Calculations on Y2FeRh4B4 in Fmmm, no. 69 with r²SCAN yield an atomic volume of 12.9 Å3/atom.
With r²SCAN, we obtain for Ni14GeAs in P4/mmm, no. 123 an atomic volume of 10.9 Å3/atom.
Calculations on Pt2CdZn in Pmmm with r²SCAN yield an atomic volume of 15.7 Å3/atom. When Pt2CdZn (P4/mmm) is measured, the volume is 15.22 Å³/atom (diffraction).
With r²SCAN, we obtain for GaNb4S8 in F-43m, no. 216 an atomic volume of 19.4 Å3/atom. Experiment gives it a volume of 19.14 Å³/atom (293 K, diffraction).
With r²SCAN, we obtain for monoclinic BaBiO3 in C2/m, no. 12 an atomic volume of 16.6 Å3/atom. In the lab, it shows a volume of 16.51 Å³/atom (diffraction).
With rVV10, we obtain for Sn3GeS6Se2 in P3m1, no. 156 an atomic volume of 23.7 Å3/atom.
Calculations on RbIn2NpBr6 in R3, no. 146 with r²SCAN+U yield an atomic volume of 41.0 Å3/atom.
With MACE-MPA-0+D3(BJ) (machine-learned potential), we obtain for CdHgOTe in P-4, no. 81 (+1.5% (001) biaxial strain) an atomic volume of 24.3 Å3/atom.
With MACE-MPA-0+D3(BJ) (machine-learned potential), we obtain for Hf2ZrSSe5 in Cm, no. 8 (-2% (001) biaxial strain) an atomic volume of 22.9 Å3/atom.
Calculations on MgLu2Al7 in P-4m2, no. 115 with PBEsol yield an atomic volume of 19.6 Å3/atom.
Calculations on Y2Pt2Sn in Cmmm, no. 65 with r²SCAN yield an atomic volume of 22.5 Å3/atom.
With r²SCAN+U, we obtain for LiBa3Pu2O9 in P1, no. 1 an atomic volume of 15.5 Å3/atom.